Computed values

With HSE03, we obtain for UBi (#221) a DOS within ~0.2 eV of E_F of 0.737 states/eV per atom, a spin polarization around the Fermi energy of 51.19 % and a maximum atom-resolved spin moment of 2.817 Bohr magnetons. In experiments on UBi (Fm-3m), the ordered moment is 3 μB (for U).
Calculations on SnGe₂O₆ (#136) with r²SCAN yield a shear elastic modulus of 126 GPa and a Young's modulus E of 320 GPa.
Calculations on Mg₂FeIrO₆ (#146) with r²SCAN+U yield a ratio of bulk to shear moduli (K/G) of 2.12, a v_l of 6.84 km s⁻¹, a transverse sound velocity of 3.68 km s⁻¹, an average sound speed v_avg of 4.11 km s⁻¹, a θ_Debye of 562 K and a minimum lattice thermal conductivity κ_min of 1.7 W m⁻¹ K⁻¹.
Calculations on Y2PdAg (Amm2) with PET-OMat-S (machine-learned potential) yield an incompressibility of 73 GPa.